Calculated properties

zinc-blende MgSe (F-43m), +1.2% biaxial strain in the (001) plane / DFT-PBEsol / softest optical mode frequency at q = 0 (negative if unstable): 264.8 cm^-1 / average κ_L at room temperature: 18.70 W/(m·K) / lattice thermal conductivity perpendicular to the c axis at room temperature: 18.70 W/(m·K) / κ_L along the c axis at room temperature: 18.68 W/(m·K) / isotopically pure lattice thermal conductivity κ_pure at room temperature, averaged over x, y and z: 20.04 W/(m·K)
Ti4CoGa3 intermetallic (P4/mmm) / DFT (r2SCAN) / mean atomic volume: 14.9 A^3/atom
δ-NbN(100) on Rb2TeCl6(100) / r²SCAN+rVV10 with HSE06 band edges (remark: this method failed a lab check: a barrier's change between two metals on one substrate) / electron barrier height: 0.930 eV / hole barrier height: 2.15 eV
NbVBr6 (Fm-3m) / DFT (LDA) / average DOS within approximately ±0.2 eV of the Fermi level: 0.789 states/eV per atom / spin polarization near the Fermi level: -13.89 % / largest local spin magnetic moment μ_spin: 2.262 Bohr magnetons
Hf3Ag intermetallic (Pm-3n) / DFT (r2SCAN) / R at λ = 450 nm: 56 % / R at λ = 550 nm: 68 % / R at λ = 633 nm: 68 % / R at λ = 650 nm: 68 %
francium scandium oxide FrScO2 (Pna21) / r²SCAN+SOC / E_g (r2SCAN+SOC): 3.90 eV
Mn5Si3-type Zr5Si3 (P63/mcm) / SCAN / mean atomic volume: 19.3 A^3/atom; vs experiment: volume = 18.71 Å³/atom (diffraction)
Y2ZrRu intermetallic (Imm2) / DFT (r2SCAN) / density of electronic states at ε_F: 0.83 per eV per atom
alpha-Al2O3, Si-on-Al substitution next to a Zn-on-Al substitution / hybrid DFT (HSE06) (remark: some electrons of Si_Al–Zn_Al(-4) may be the host's own; Si_Al–Zn_Al(-4) may not be converged; some electrons of Si_Al(-3) may be the host's own) / binding energy of the complex (E_F at the CBM, positive if bound): -0.61 eV
AgSeS5 (P-1) / r²SCAN+rVV10 / average volume of silver atoms by Bader partitioning: 20.2 Å³ / average volume of selenium atoms by Bader partitioning: 26.6 Å³ / average volume of sulfur atoms by Bader partitioning: 25.6 Å³
cesium lanthanum actinium sulfide Cs3LaAc2S6 (C2/m) / r²SCAN+rVV10 / stiffness matrix element C11: 73.2 GPa / stiffness matrix element C12: 23.7 GPa / stiffness matrix element C13: 24.6 GPa / stiffness matrix element C22: 73.2 GPa / stiffness matrix element C23: 24.7 GPa / stiffness matrix element C33: 63.4 GPa
Cu2PdSn (P4/mmm) / DFT (LDA) / mean atomic volume: 14.0 A^3/atom
calcite-type NiCO3(10-14), top layer O, then NiCO / r²SCAN+U / outward shift δz of outer O atoms with respect to mid-slab: -0.04 Å
Mg3Co2Ga7 intermetallic (C2/c) / DFT-PBEsol / phonon energy at 50% accumulation of the 77 K electrical resistivity: 14 meV
amorphous SiO2/largely crystalline HfO2 with a mixed oxide layer of 75% W and 25% Sr / DFT (r2SCAN) (remark: a learned potential made the glass) / threshold voltage shift ΔV_th: -0.501 V / added thickness: 3.913 Å / energy per cation relative to the crystalline oxide: -0.457 eV
cerium tin sulfide Ce2SnS5 (Pbam) / DFT (r2SCAN) / Ce 5d orbital occupancy per atom: 1.7 / Ce 4f orbital occupancy per atom: 1.2 / occupied Ce 4f band centre relative to E_F: -0.36 eV / Sn 5s orbital occupancy per atom: 1.2 / occupied Sn 5s band centre relative to E_F: -8.66 eV / Sn 5p orbital occupancy per atom: 1.9